Simulation summary

compound & symmetry & system & theory & remark & result & experiment \\
\hline
K$_{2}$Se$_{3}$Si & C2/m, No. 12 & - & r²SCAN+rVV10 & - & magnetic moment per atom 0.0 μ_B/atom & - \\
Cd$_{2}$Hg$_{3}$S$_{3}$Te$_{3}$Zn & Cm, No. 8 & +0.5% biaxial strain in the (001) plane & DFT (PBEsol) & - & strain energy E$_{s}$ 0.413 meV per atom; average in-plane stress (tensile positive) 0.447 GPa & - \\
cubic boron phosphide & - & -1% uniaxial strain along [110] & DFT (PBEsol) & without LO-TO splitting & ω$_{max}$(Γ) 821 cm-1 & unstrained BP (zinc blende, F-43m): highest zone-centre phonon = 794 cm⁻¹ (300 K, Raman scattering) \\
OsLu2I2 & R-3m, no. 166 & - & vdW-DF3-opt2 & - & calculated electronic band gap 0.0 eV & - \\